Calculated properties

ScInN2 in P4/nmm, 2 + 2 superlattice | GGA-PBEsol | θ_D^el: 624.0 K
AlGeSe in R-3m, No. 166 | r²SCAN+rVV10 | crystallographic density D_x: 4.08 g/cc | energy relative to competing phases: 12 meV atom⁻¹ | E_coh: 4.08 eV atom⁻¹
ordered HfBr0.5Cl0.5 in R3m, No. 160, temperature: 300, doping: 20 | a relaxation time of 10 fs in PBE with spin-orbit coupling | n-type PF_max (300 K, τ = 10 fs): 15.9 μW/(cm K²)
Mg2In2S5 in P-3m1 | r²SCAN (remark: or more) | largest principal effective mass of holes: 50 mₑ
ordered Sn0.5Ge2Si0.5N4 in C2/m, No. 12 | GGA-PBEsol | calculated largest gap near E_F: 1.464 eV | calculated HOMO-LUMO gap: 1.464 eV
CsS2 in I4/mmm | GGA-PBEsol | average DOS within approximately ±0.2 eV of the Fermi level: 1.278 states/eV per atom | average Fermi velocity: 2.272 10⁵ m/s | intraband plasma frequency ω_p (isotropic average): 2.584 eV | basal-plane Drude plasma energy ħω_p: 1.820 eV | c-axis Drude plasma frequency: 3.662 eV | ρ × λ (directional average): 19.45 10⁻¹⁶ Ω m²
CaSnSiO5 in C2/c | r²SCAN, averaged at 300 K | mean hole effective mass m_h*: 2.96 mₑ
B2 PdCu in Pm-3m, No. 221, biaxially strained by -1.2% in the (001) plane | GGA-PBEsol (remark: without LO-TO splitting) | highest phonon wavenumber at q = 0 (without LO–TO splitting): 230 cm-1
Nb2BeGe in P2_1/m, No. 11 | r²SCAN | formation energy: -0.3 eV atom⁻¹
LaIrZnGe2 in P4/nmm, No. 129 | r²SCAN | crystallographic density D_x: 9.23 g/cc | energy relative to competing phases: -15 meV atom⁻¹ | E_coh: 4.81 eV atom⁻¹ | density of states at the Fermi energy: 0.40 per eV per atom
KNa2Sb in Fm-3m, at 6 GPa | GGA-PBEsol | average volume per atom: 23 A^3/atom
cubic diamond (C) | HSE06@PBE | calculated minimum direct band gap: 6.951 eV; vs measured: smallest direct gap = 7.3 eV (diamond, 298 K)
GaN, biaxially strained by -2.25% in the (0001) plane | DFT-LDA | average volume per atom: 11 A^3/atom; vs measured: unstrained GaN (P63mc): volume = 11.52 Å³/atom (diffraction)
Al2NP in R3m, No. 160, biaxially strained by -2.4% in the (0001) plane | vdW-DF-C09 | strain energy: 11.58 meV atom⁻¹ | mean in-plane normal stress in the tension-positive convention: -5.415 GPa
KIr4B4 in P42/n | r²SCAN | crystallographic density D_x: 12.19 g/cc | E_coh: 6.31 eV atom⁻¹ | density of states at the Fermi energy: 0.32 per eV per atom
delta-AuSn in P63/mmc, +3% biaxial strain in the (11-20) plane | r²SCAN | average volume per atom: 23 A^3/atom; vs measured: unstrained AuSn (P63/mmc): volume = 22.35 Å³/atom (diffraction)
O'3-NaNiO2 in C2/m, u: 12.0, double counting: following, kelvin: 600 | PBEsol+DMFT at 600 K with U = 12 eV, paramagnetic | largest long-time local moment (z component, paramagnetic DMFT): 1.0 μ_B | largest instantaneous local magnetic moment along one axis from DMFT: 1.39 μ_B
Ta3B8 in Fmmm, No. 69 | r²SCAN | calculated band gap E_g: 0.0 eV
BrCl in P4_122, No. 91 | r²SCAN+D4 | average volume per atom: 31 A^3/atom
ordered Ga0.25Al0.75As in P-43m, No. 215, using the InAl3As4 cell parameters | HSE06+D3(BJ) | calculated band gap E_g: 1.7 eV; vs measured: unstrained Ga0.25Al0.75As (alloy, F-43m): band gap = 2.0 eV (300 K, indirect, Schottky barrier photoresponse)
(BrCl)2(BrF3) in P1, No. 1 | r²SCAN+rVV10 | crystallographic density D_x: 3.34 g/cc | energy relative to competing phases: 38 meV atom⁻¹ | E_coh: 1.72 eV atom⁻¹
AgCrS2 in R-3m, No. 166 | HSE | calculated lowest direct bandgap: 2.45 eV
Ca8Si19O40F12 in P1, No. 1 | r²SCAN | formation energy: -3.3 eV atom⁻¹
CaYbS2 in P4/mmm, No. 123 | r²SCAN | crystallographic density D_x: 5.15 g/cc | energy relative to competing phases: 12 meV atom⁻¹ | E_coh: 4.95 eV atom⁻¹ | density of states at the Fermi energy: 0.33 per eV per atom